Computed values

Formula & Symmetry & System & expt. & Method & Remark & Result \\
\hline
Tl3Bi2NpSe6 & C2/m & - & - & r2SCAN+rVV10 & - & electron effective mass for density of states calculations 0.27 m_e; conduction-band effective DOS at room temperature 3.5e+18 cm⁻³; separation between the lowest conduction band and the next one of the same spin 0.74 eV; m$_{h}$ 4.7 m_e; hole density-of-states effective mass 4.2 m_e; effective density of states in the valence band at room temperature 2.2e+20 cm⁻³ \\
Cu$_{2}$CoHfSe$_{4}$ & I-42m, No. 121 & - & - & LDA & - & calculated electronic band gap 0.00 eV \\
BaDy$_{2}$CuO$_{5}$ & Pnma, No. 62 & - & - & r²SCAN & - & high-frequency edge of the phonon DOS 610 1/cm; maximum longitudinal phonon frequency at the Gamma point 610 1/cm; average phonon frequency 279 1/cm; Debye characteristic temperature from the first moment of the phonon spectrum 536 K; largest phonon DOS gap 0 1/cm; zero-point vibrational energy 51.9 meV per atom \\
Th$_{3}$IrTe$_{2}$ & C2/m, No. 12 & (10-1) surface plane & - & r²SCAN & on (10−1), with the saddle 0.94 eV below the gas & kinetic barrier to dissociative adsorption of H$_{2}$O gas with the r2SCAN meta-GGA 0.00 eV \\
CsRb$_{2}$Sb$_{2}$Br$_{9}$ & P-3m1, No. 164 & - & - & r2SCAN+rVV10 & - & CBM effective mass 0.42 m_e \\
ordered Cd$_{0.2}$Zn$_{0.8}$Se & I-4m2, No. 119 & point defect Se$_{\mathrm{i}}$, growth conditions giving the lowest defect formation energy & - & r2SCAN with HSE06 band edges & - & defect formation energy of the +2 charge state for E$_{F}$ at the valence band edge 1.87 eV; defect formation energy of the +1 charge state for E$_{F}$ at the valence band edge 1.36 eV; defect formation energy of the 0 charge state for E$_{F}$ at the valence band edge 1.62 eV; defect formation energy of the -2 charge state for E$_{F}$ at the valence band edge 6.79 eV \\
ordered TiTa$_{0.5}$Nb$_{1.5}$ & P-1, No. 2 & - & - & r²SCAN & metallic, and in good metals electrons carry most of the heat & ratio of bulk modulus to shear modulus 4.05; v$_{l}$ 4.87 km/s; transverse sound velocity 2.10 km/s; average sound velocity 2.37 km/s; characteristic Debye temperature Θ 271 K; κ$_{L}$,min 0.74 W/(m K) \\
ScOF & Pmmn & - & - & vdW-DF-cx & doubtful & CBM effective mass 1.78 m_e \\
KMgZnBr$_{5}$ & C2/c, No. 15 & - & - & r2SCAN+rVV10 & - & hole effective mass at 9° from [101] 1.1 m_e; m*$_{h}$,b 4.7 m_e; hole effective mass at 13° from [10−1] 8.0 m_e \\
V$_{10}$Mo & C2/m, No. 12 & (100) surface plane, 5.3 Å thick film & - & LDA & - & DOS within ~0.2 eV of E$_{F}$ 1.547 states/eV per atom \\
Ta$_{3}$Nb$_{3}$As$_{3}$Sb$_{2}$P & C2, No. 5 & -1.5% isotropic strain within the (001) plane & - & r²SCAN & - & longest Nb bond length in the first coordination shell 2.740 angstrom; out-of-plane strain ε$_{⊥}$ for the (001) orientation 0.654 % \\
SrCo$_{2}$V$_{2}$O$_{8}$ & I4$_{1}$/acd, No. 142 & - & - & r2SCAN+U & - & bulk modulus B 93 GPa \\
Cr(110) bonded to ZnO(11−20) & - & - & - & r2SCAN+rVV10 with HSE06 band edges & - & E$_{c}$ − E$_{F}$ at the interface -0.42 eV \\
CdNiC$_{2}$O$_{6}$ & R-3, No. 148 & +2% isotropic strain within the (0001) plane & - & SevenNet-0 (machine-learned potential) & - & wavenumber of the lowest-lying optical phonon at the Brillouin zone centre (negative if imaginary) 117.1 1/cm \\
Mg$_{2}$Pt$_{3}$O$_{8}$ & C2/m, No. 12 & point defect Li$_{\mathrm{Mg}}$, equilibrated with the crystal's decomposition phases & - & r2SCAN with HSE06 band edges & further charges may be stable & E$_{form}$ (E$_{F}$ at midgap) 0.10 eV \\
ordered In$_{0.75}$Al$_{0.25}$P & P-43m, No. 215 & point defect Cu$_{\mathrm{Al}}$ & - & r2SCAN, against HSE06's band edges & - & donor ionization energy 1.89 eV; deepest defect level measured from the nearest band edge 0.97 eV \\
Ba$_{6}$AsS$_{4}$ & Cmcm, No. 63 & - & - & r2SCAN+rVV10 & - & interstitial electron count per f.u. 0.13 \\
Ba$_{3}$NbO$_{6}$ & P1, No. 1 & - & - & r²SCAN & - & bulk modulus B 83 GPa \\
TiVMo2N2 & Amm2 & - & - & HSE & - & DOS within ~0.2 eV of E$_{F}$ 0.432 states/eV per atom \\
TaTiC & Cm, No. 8 & - & - & r²SCAN & - & electron-phonon coupling strength λ 0.623; electron mean free path at room temperature 2.075 nm \\
FeSi-type OsSi & P2$_{1}$3, No. 198 & - & - & r²SCAN & - & ⟨V$_{Bader}$⟩(Os) 18.1 Å3; ⟨V$_{Bader}$⟩(Si) 8.8 Å3 \\
layered perovskite Sr2RuO4 & I4/mmm & - & volume 13.60 Å³/atom (diffraction) & CHGNet 0.3.0 (machine-learned potential) & - & mean atomic volume 14.1 A^3/atom \\
Y$_{15}$Ga$_{3}$TeS$_{11}$ & P1, No. 1 & (-231) surface plane & - & r²SCAN & - & r2SCAN molecular adsorption energy of NH$_{3}$ -1.04 eV \\
KBaBiO$_{4}$ & I4mm, No. 107 & - & - & r²SCAN & - & bulk modulus B 83 GPa \\